Simulation summary

Formula; Symmetry; System; Theory; Remark; Magnetization M [μB per atom]; experiment
UCr₂Rb₂Te₆; C2/m; -; r2SCAN+rVV10; -; 0.7; -
pseudo-hollandite Cr₅TlSe₈; -; -; r2SCAN; -; 1.1; -
MgBaS₂; Pnma; -; r2SCAN; -; 0.0; -
Bi3S5; P1; -; r2SCAN+rVV10; -; 0.0; -
NiMnGe; P4/nmm; -; r2SCAN; -; 1.1; -
Co₂SrO₃; Cmmm; +2.25% shear strain between [001] and [010]; HSE03; doubtful; 0.6; -
TiZn₂Sr₂N₄; P1̄; -; r2SCAN; -; 0.0; -
SnZr₂MgO₆; R3̄; -; r2SCAN+rVV10; -; 0.0; -
PaLi₂K₂S₄; C2/m; -; r2SCAN; -; 0.0; -
Ti₂MoNbO₈; C222; -3% biaxial strain in the (001) plane; PBEsol; -; 0.2; -
CuLaSrTlO₅; P4mm; -; r2SCAN+U; -; 0.0; -
YbPo; Fm3̄m; -; r2SCAN; -; 0.0; -
UIBr₆; C2/m; -; r2SCAN+rVV10; -; 0.1; -
CoAl2; P-62m; -; r2SCAN; -; 0.0; -
IrBa; R3̄m; -; r2SCAN+rVV10; -; 0.4; -
PuBO₃; P2₁/m; -; r2SCAN; -; 1.0; -
CdEuSrO₂Cl₂; Cm; -; r2SCAN; -; 1.0; -
RhCs₄O₄(010) surface; C2/m; 13.2 Å film; r2SCAN+D3(BJ)-ATM; -; 0.3; -
ordered V₂Ga₀.₅Al₀.₅; Cmmm; -; r2SCAN; -; 0.0; -
OsNiBa₂O₆; Fm3̄m; -; r2SCAN+U; -; 0.4; OsNiBa2O6 (P-3m1): saturation moment per atom = 0.071 μB (powder, 5 K, SQUID isothermal magnetization)
Sn₈Ga₇Pt₈Fe; F4̄3m; -; r2SCAN; the magnetic order is undecided; 0.0; -
Co₆NbTi; P4/mmm; -; r2SCAN; doubtful; 0.8; -
Ni2RhGe; Fmmm; -; r2SCAN; -; 0.3; -
Ba2FePbO6; Fm-3m; -; HSE12s; not the ground state; 0.4; -